Compound, Space group, System, Method, Remark, Result, lab value
triclinic NiCoV4O12, P1, -, r²SCAN+U, -, elastic tensor component C11 122 GPa; elastic tensor component C12 47.8 GPa; elastic tensor component C13 47.1 GPa; elastic tensor component C22 117 GPa; elastic tensor component C23 33.4 GPa; elastic tensor component C33 116 GPa, -
trigonal RbGaSiO4, P31c, -, r²SCAN shifted to the HSE06 gap, -, zero-frequency electronic refractive index 1.58; ε∞ 2.49; index of refraction n for 589 nm light 1.59; long-wavelength birefringence 0.014; birefringence (λ = 589 nm) 0.015; Abbe number Vd 68, RbGaSiO4 (phase not stated): refractive index 1.576 (at 589 nm)
orthorhombic Pt2VGe, Pmma, -, r2SCAN, -, Neel temperature 438 K; mean-field ordering temperature 709 K; Curie-Weiss temperature θCW -799 K; spin wave (SW) bandwidth WSW 254 meV; spin-wave velocity along the slowest direction 77 km/s, -
Ca2ZnO2I2, C2/m, -, PBEsol, -, average volume per atom 21.9 Å^3/atom, -
monoclinic AgZnPO4 (silver zinc phosphate), P21/c, native Ag interstitial, r²SCAN with HSE06 band edges, -, donor level (+1/0) above Ev 2.76 eV; donor level (+1/0) below Ec 0.83 eV; acceptor level (0/-1) above Ev 2.89 eV; acceptor level (0/-1) below Ec 0.70 eV, -
Th3P4-type Nd3Te4, -, -, revPBE, 4f levels left out, calculated energy band gap 0.00 eV, -
orthorhombic SrPt3P, Cmcm, -, r2SCAN, -, electronic density of states N(EF) with SO coupling 0.45 per eV per atom, -
tetragonal Ba2SrCaAu, P4/mmm, -, optB86b-vdW, -, density of states N(E) averaged over approximately EF ± 0.2 eV 0.852 states/eV per atom, -
tetragonal LaIrPdP2, P4/nmm, -, r2SCAN, -, "ħω_p 4.27 eV; rms Fermi velocity ⟨v_F²⟩^(1/2) 5.99 ×10⁵ m/s; ρ·λ 16.6 ×10⁻¹⁶ Ω m²; ħω_p,min 2.70 eV; largest intraband plasma frequency 4.87 eV; resistivity–mean free path product along the best axis 12.6 ×10⁻¹⁶ Ω m²", -
hexagonal CaCdGe, P-62m, -, r2SCAN, -, elastic tensor component C11 111 GPa; elastic tensor component C12 26.3 GPa; elastic tensor component C13 30.5 GPa; elastic tensor component C33 106 GPa; elastic tensor component C44 42.4 GPa, -
trigonal MgAl2O4 (magnesium aluminum oxide), P3m1, -, r2SCAN, -, "highest thickness-shear piezoelectric coupling K² 0.1 %; max. e31,f (clamped film) 0.13 C/m²; maximum piezoelectric energy-harvesting figure of merit (FOM) 0.23 GPa", -
hexagonal Mg3Al, P63/mmc, -, r2SCAN, -, Bader partial charge averaged over Mg sites 1.25 e; Bader partial charge averaged over Al sites -3.74 e, -
GaNbO4, Pnc2, -, MS2, -, average volume per atom 10.7 Å^3/atom, GaNbO4 (C2): volume 12.59 Å³/atom (diffraction)
tetragonal AcAgF4, P4/mmm, -, HSE06, -, calculated minimum direct band gap 4.64 eV; calculated band gap with SOC 4.46 eV; calculated smallest same-k valence-to-conduction gap with SOC 4.48 eV, -
monoclinic ordered Ba0.75Sr0.25MgF4, Cm, for T = 300 K, r2SCAN, -, κL 1.3 W/(m·K); isotope-pure lattice thermal conductivity (LTC) 1.3 W/(m·K); phonon thermal conductivity κph in grains of size 100 nm 1.1 W/(m·K); phonon thermal diffusivity Dph 0.50 mm²/s; volumetric heat capacity at constant volume 2.52 MJ/(m³ K); heat-capacity-weighted anharmonic phonon linewidth as a percentage of frequency 8.0, -
monoclinic ordered In0.4Ga0.6P0.8As0.2, Cm, "+2% uniaxial deformation along [100], cell otherwise fixed", HSE06, -, calculated Eg (direct) 1.480 eV; elastic strain energy 3.893 meV/atom; σ_uniaxial (tensile > 0) 2.943 GPa, -
Na2TeCl5, Cmcm, -, r²SCAN+rVV10, -, absorption cross section per unit volume of a small sphere in water from 400 to 700 nm 19 μm²/μm³; absorption cross section per unit volume of a small sphere in water from 700 to 1350 nm 5.8 μm²/μm³, -
tetragonal ErMn12, I-4m2, -, r2SCAN, 4f moments left out, log-log slope of magnetic moment versus volume 0.73; bulk modulus −V(∂P/∂V) 67.3 GPa, -
Ti3Cu2, I4/mmm, at 4 GPa, HSE06, -, average volume per atom 14.5 Å^3/atom, -
MnCr2GeSe6, R3, -, HSE06, doubtful: it includes the strain energy of another functional's geometry, formation enthalpy -0.59 eV per atom, -
cubic NaPd2H, Fd-3m, -, optB88-vdW, -, polycrystalline longitudinal sound velocity 3.820 km/s; vt (polycrystal) 1.525 km/s; elastic Debye temperature θD 202.8 K, -
orthorhombic TaCoB2, Pnma, "(101) slab, 2 Co termination above 2 B", r2SCAN, -, surface energy σ 3.44 J m⁻², -
γ-TiAl, P4/mmm, -, "PBEsol, at 300 K with vibrations, on the crystal relaxed again in that", -, average volume per atom 15.9 Å^3/atom, -
tetragonal FeCo3Al4, P4/mmm, -, r2SCAN, -, DOS at EF 0.22 per eV per atom, -